Computed values

We ran PET-OMAD-S (machine-learned potential) on AlIr2Nb (P4/mmm) and found that its shear modulus (VRH average) is 116.6 GPa, its modulus of elasticity (Hill average) is 301.1 GPa, its elastic stiffness coefficient c11 is 405.6 GPa, its elastic stiffness coefficient c12 is 121.9 GPa, its elastic stiffness coefficient c13 is 190.0 GPa and its elastic stiffness coefficient c33 is 346.9 GPa.
We ran r2SCAN+U on UMn2SrO6 (Fm-3m) and found that its largest atomic magnetic moment is 4.85 μ_B, its Js is 0.00 T and its energy change from FM to the most stable non-FM ordering is -2 meV per magnetic atom.
We ran r2SCAN+rVV10 on CuPt-ordered In0.5Ga0.5As and found that its average volume per atom is 25 Å³/atom.
When LiSi2BO6 (I-4) is calculated with r²SCAN, the magnetization M is 0.0 μB per atom.
When Pt3Ca4 (P4/mmm) is calculated with r²SCAN, the hyperbolic window width ΔE is 0.00 eV, the CIELAB chroma C*ab is 19, the perceptual lightness L* is 87, the a* value is -6, the color coordinate b* is 18 and the minimum principal-axis plasma energy ħω_p,min is 2.38 eV.
When Fe2GdSi2 (I4/mmm) is calculated with r²SCAN, the E_form is -0.5 eV atom⁻¹.
When Li3AuO3 (C2/m) is calculated with HSE06, the average volume per atom is 11 Å³/atom. As measured, Li3AuO3 (P42/mnm) has a volume of 10.60 Å³/atom (diffraction).
We ran r²SCAN on the Ti4La4BaO15 (01-17) surface (P-3c1) and found that its specific surface energy is 1.2 J/m².
We ran r2SCAN+D3(BJ) on a nanosheet of WSTe (parallel bilayer, S-on-Te stacking) and found that its interlayer binding energy of the bilayer is 0.308 J/m².
When Ta3MnO6 (Immm) is calculated with r2SCAN+U, the density ρ is 9.86 g/cm³, the energy relative to the most stable decomposition products is 18 meV/atom and the density of states at the Fermi level is 0.26 per eV per atom.
When PbCN2 (R-3m) is calculated with PET-OMAD-S (machine-learned potential), the average volume per atom is 17 Å³/atom. Experiment gives PbCN2 (Pna21) a volume of 15.75 Å³/atom (diffraction).
We ran r²SCAN on Si4O13P2 (P-1) and found that its density ρ is 2.44 g/cm³ and its crystal binding energy relative to isolated atoms is 5.97 eV atom⁻¹.
We ran PBE on SnIr2Hf2 (P3m1) and found that its E_form is -0.8 eV atom⁻¹.
When BeSiC (Cmcm) is calculated with r²SCAN, the magnetization M is 0.0 μB per atom.
When PSBr3 (Pa-3) is calculated with r2SCAN+D4, the average volume per atom is 31 Å³/atom.
When ScInAlN3 (P3m1) (+3% uniaxial strain along [0001]) is calculated with GW (G0W0 from PBEsol), the computed Eg^dir is 3.262 eV.